crystal	space group	case	method	remark	result	observed
Al2SbAs	I-42d	-	r2SCAN meta-GGA	-	average total dielectric constant (electronic + ionic) 11.0; average polar optical phonon (POP) energy 46 meV; mean phonon energy 27 meV	-
RhCs2Br5	I4mm, no. 107	-	HSE06 hybrid DFT	-	computed Eg^dir 2.07 eV; computed SOC-corrected band gap 1.92 eV; computed direct band gap with SOC 1.96 eV	-
Al2RhMgBa	P4/mmm, no. 123	-	r2SCAN meta-GGA	-	Ba 5p orbital occupancy per atom 5.9; occupied Ba 5p band center relative to the Fermi level -13.94 eV; Rh 4d orbital occupancy per atom 8.7; occupied Rh 4d band center relative to the Fermi level -3.25 eV; Al 3p orbital occupancy per atom 2.4; occupied Al 3p band center relative to the Fermi level -2.48 eV	-
YB3O6 (yttrium metaborate)	Ibam, no. 72	-	r2SCAN meta-GGA	-	electron Fröhlich coupling constant 2.98; electron polaron binding energy 244 meV; effective mass of the electron polaron 2.0 m₀; Fröhlich polaron coupling constant for holes 5.03; hole polaron binding energy 421 meV; average ħω_LO 79 meV	-
TiKIO6	P312, no. 149	-	r2SCAN meta-GGA	-	CBM effective mass 0.97 m₀	-
VF3 (vanadium(III) fluoride)	R-3c, no. 167	-	r2SCAN+rVV10	-	V/N 11.9 A^3/atom	volume = 12.95 Å³/atom (diffraction)
amorphous Si65Mg35 oxynitride with 17% N	-	-	r2SCAN with HSE06's shift	a learned potential made the glass	computed Tauc optical gap 5.635 eV; real part of the refractive index at 633 nm 1.666	-
BeSb2	C2/c	-	r2SCAN+rVV10	-	E_f 0.01 eV/atom	-
Ca2Ni3O8	C2/m	at 300 K	r2SCAN+U	-	median heat-carrier MFP 72 nm; median group velocity vg of the heat carriers 3.9 km s⁻¹; thermal-conductivity-weighted median phonon lifetime 16 ps	-
Fm-3m LiF(100) on P4/nmm PrOI(001)	-	-	r2SCAN+rVV10	-	separation work 0.205 J/m^2; shortest interatomic distance across the interface 3.18 angstrom; potential step due to the interface dipole -0.0881 eV	-
CrNbGe	P-62m, no. 189	-	r2SCAN meta-GGA	-	mass density 7.75 g/cm3	-
In3Ru	P4_2/mnm, no. 136	+2% biaxial strain in the (110) plane	r2SCAN meta-GGA	-	softest optical mode frequency at q = 0 (negative if unstable) 45.81 cm⁻¹	-